DFT results

alpha-quartz SiO<sub>2</sub>, complex of a Si-site vacancy and As substituting for Si by r²SCAN (remark: As_Si–v_Si(-1) has rearranged away from the named sites; the host may rearrange around As_Si–v_Si(-1)) -> transition level ε(0/−) measured from the VBM 2.38 eV
VS<sub>2</sub>/1L SnS<sub>2</sub> by r²SCAN+rVV10 with HSE06 band edges (remark: this method failed a lab check: a barrier's change between two contacts, against spectra) -> n-type Schottky barrier height 0.623 eV, p-type Schottky barrier height 1.841 eV
Mn<sub>4</sub>NiAuN<sub>2</sub> (P-6m2) by r²SCAN -> net magnetic moment μ 0.0 μB/atom
Ag<sub>6</sub>NiF<sub>12</sub> (R-3) by r²SCAN+U -> formation energy from the elements -1.4 eV atom⁻¹
Ni<sub>2</sub>In<sub>2</sub>Ge (P-3m1) by PBEsol -> DOS within ~0.2 eV of E<sub>F</sub> 0.364 states/eV per atom, G<sub>VRH</sub> 46.24 GPa, polycrystalline Young's modulus (Hill) 122.6 GPa, C11 170.6 GPa, C12 100.3 GPa, C13 81.44 GPa
amorphous Ge26As17Sb13Se44 by r²SCAN+rVV10 (remark: a learned potential made the glass) -> isochoric specific heat capacity from harmonic phonons at 500 K 0.298 J/g·K, isochoric specific heat capacity from harmonic phonons at 600 K 0.300 J/g·K
Ti<sub>2</sub>V<sub>4</sub>C<sub>3</sub>P<sub>3</sub> (C2/c) by r²SCAN -> per-atom electron population of the occupied Ti(3d) states 2.9, centroid of the occupied Ti 3d PDOS (E<sub>F</sub> = 0) -3.15 eV, per-atom electron population of the occupied V(3d) states 3.9, centroid of the occupied V 3d PDOS (E<sub>F</sub> = 0) -2.95 eV, per-atom electron population of the occupied C(2p) states 3.3, centroid of the occupied C 2p PDOS (E<sub>F</sub> = 0) -4.19 eV
CrS<sub>6</sub>F<sub>2</sub> (C2/m) by r²SCAN+rVV10 shifted to the HSE06 gap -> theoretical absorption onset energy minus bandgap 0.08 eV, direct absorption onset at α = 10 μm⁻¹ 2.69 eV, α<sub>direct</sub> at λ = 589 nm 0.00 per μm, theoretical maximum power conversion efficiency of a 0.5 μm thick solar cell from direct absorption 16.6 %
BaSrCu<sub>4</sub> (Immm) by PET-OMat-S (machine-learned potential) -> mean atomic volume 23 Å^3/atom
zinc-blende BePo, 600 K by r²SCAN -> wavenumber below which vibrational modes carry 50% of the heat current 54 cm^-1, wavenumber below which vibrational modes carry 90% of the heat current 92 cm^-1
CdHg2Te3 (P-3m1) by r²SCAN (remark: doubtful) -> DOS within ~0.2 eV of E<sub>F</sub> 0.503 states/eV per atom
Tl3AmSe3 (P21/m) by r²SCAN+rVV10 -> average QTAIM atomic volume of Tl 35.6 Å^3, average QTAIM atomic volume of Am 21.1 Å^3, average QTAIM atomic volume of Se 31.6 Å^3
SrMgZn<sub>2</sub>In<sub>2</sub> (P-3m1) by r²SCAN -> ⟨q<sub>Bader</sub>⟩(Sr) 1.35 e, ⟨q<sub>Bader</sub>⟩(Mg) 1.52 e, ⟨q<sub>Bader</sub>⟩(Zn) -0.62 e, ⟨q<sub>Bader</sub>⟩(In) -0.81 e
YRh<sub>2</sub>Ge<sub>2</sub> (I4/mmm) by r²SCAN -> ħω_ph at 50% of cumulative ρ(77 K) 14 meV
SrCaSb<sub>2</sub>As<sub>2</sub> (Pm) by r²SCAN+rVV10 -> bare conduction-electron plasma energy E<sub>p</sub> 3.03 eV, smallest principal value of unscreened ħω_p 1.35 eV, lowest bulk plasmon energy 13.67 eV, plasmonic FOM (−Re ε/Im ε) at 633 nm 0.56, percentage of solar radiation absorbed by an opaque slab 47 %
RbSH (P2<sub>1</sub>/m) by r²SCAN and r²SCAN+rVV10 -> low-frequency dielectric constant 6
Na2S2O3 (P21/c) by r²SCAN -> vibrational free energy F<sub>vib</sub> at T = 50 K 70 meV atom⁻¹, vibrational free energy F<sub>vib</sub> at T = 100 K 67 meV atom⁻¹, vibrational free energy F<sub>vib</sub> at T = 200 K 54 meV atom⁻¹, vibrational free energy F<sub>vib</sub> at T = 298 K 33 meV atom⁻¹, vibrational free energy F<sub>vib</sub> at T = 600 K -67 meV atom⁻¹, vibrational free energy F<sub>vib</sub> at T = 1000 K -253 meV atom⁻¹
Tm<sub>3</sub>O<sub>4</sub>F (R-3m), temperature: 300 by Boltzmann equation in the hybrid HSE06 -> average lattice thermal conductivity at 300 K from the Boltzmann transport equation (HSE06) 2.74 W/(m·K), lattice contribution to the thermal conductivity at 300 K, minimized over direction (Boltzmann equation, HSE06 hybrid functional) 2.01 W/(m·K), lattice thermal conductivity anisotropy ratio κ<sub>max</sub>/κ<sub>min</sub> at 300 K (BTE, HSE06) 1.55, average phonon linewidth as a percentage of frequency at 300 K from a BTE calculation at the HSE06 level 4.32 %, proportion of lattice thermal conductivity due to interband phonon tunnelling at 300 K (Boltzmann transport, HSE06) 19.62 %
La<sub>2</sub>NiSn (Pnma) by SevenNet-0 (machine-learned potential) (remark: doubtful: it relaxed to a cell whose proportions differ from the given one's by over 8%) -> lowest ω<sub>opt</sub>(Γ) (< 0 if imaginary) 34.12 cm^-1
antiperovskite Ni<sub>3</sub>ZnN by PBEsol with the coupling to phonons -> linear specific heat coefficient 12.04 mJ/(mol K²)
wurtzite AlN (P63mc), Sc on Al's site next to a vacancy of N by r²SCAN -> transition level ε(3+/2+) measured from the VBM -0.03 eV, transition level ε(2+/+) measured from the VBM 0.51 eV, transition level ε(+/0) measured from the VBM 3.03 eV, transition level ε(0/−) measured from the VBM 3.61 eV, transition level ε(−/2−) measured from the VBM 4.58 eV
LaPdSn<sub>4</sub> (Cmcm) by r²SCAN -> per-atom electron population of the occupied Sn(5s) states 1.5, centroid of the occupied Sn 5s PDOS (E<sub>F</sub> = 0) -7.15 eV, per-atom electron population of the occupied Sn(5p) states 2.5, centroid of the occupied Sn 5p PDOS (E<sub>F</sub> = 0) -2.88 eV
isoferroplatinum (FePt<sub>3</sub>) by r²SCAN+rVV10 (remark: not the ground state) -> mean atomic volume 15 Å^3/atom [expt.: volume = 14.42 Å³/atom (diffraction)]
LaZnPO (R-3m), uniaxial [11-20] strain of -3% by PBEsol -> strain-induced change in total energy 7.764 meV atom⁻¹, σ (uniaxial, tension positive) -4.622 GPa
ZnGa<sub>2</sub>Se<sub>2</sub> (R-3m) by PBEsol0 -> theoretical direct band gap 2.129 eV
Y4TiSi2O9F6 (Cmcm) by r²SCAN -> mean Y on-site force constant 248 N/m, mean Ti on-site force constant 370 N/m, mean Si on-site force constant 704 N/m, mean O on-site force constant 282 N/m, mean F on-site force constant 108 N/m
Ac<sub>2</sub>NiO<sub>4</sub> (I4/mmm), 300 K by r²SCAN+U -> median heat-carrier MFP 21 nm, v<sub>median</sub> of heat-carrying phonons 2.7 km/s, median relaxation time of heat-carrying phonons 7.8 ps
Ag<sub>2</sub>ZnO<sub>2</sub> (P4<sub>3</sub>2<sub>1</sub>2) by r²SCAN -> density of states effective mass for electrons 0.44 m₀, N<sub>C</sub> (300 K) 7.4e+18 per cm³, energy of the next conduction band above the lowest one 1.74 eV, hole mass 1.3 m₀, effective hole mass for density of states calculations 1.6 m₀, effective density of states at the valence band edge at 300 K 4.9e+19 per cm³
Sb<sub>2</sub>OTe<sub>2</sub> (C2/m) by r²SCAN+rVV10 -> effective hole mass for density of states calculations 1.5 m₀, effective density of states at the valence band edge at 300 K 4.5e+19 per cm³, energy offset between the first and second valence bands 0.34 eV
Fe<sub>5</sub>Ni<sub>5</sub>Si<sub>6</sub> (Amm2), double counting: fixed, bands: r2scan, kelvin: 600 by r²SCAN+DMFT at 600 K with a fixed double counting -> magnetic-ion share of the DMFT DOS at the gap edge where that share is smaller (0 if gapless or if a wide band sets the gap) 0.00 %
rocksaline MgMoN<sub>2</sub> by Boltzmann equation in r²SCAN -> relative coherence contribution to the lattice thermal conductivity at 300 K (r2SCAN) 0.00 %, κ<sub>L</sub>,max/κ<sub>L</sub>,min at 300 K (r2SCAN, BTE) 2.21, minimum principal component of κ<sub>ph</sub>(300 K) from the BTE at the r²SCAN level 30.48 W/(m·K), r2SCAN average phonon linewidth-to-frequency ratio at 300 K 0.4 %, κ<sub>l</sub>,avg (300 K, phonon BTE, r2SCAN) 54.98 W/(m·K)
LiNbO3-type ZnSnO<sub>3</sub>, interstitial H atom by DD-RSH-CAM -> transition level ε(+/0) measured from the VBM 4.36 eV, transition level ε(+/0) measured down from the CBM 0.01 eV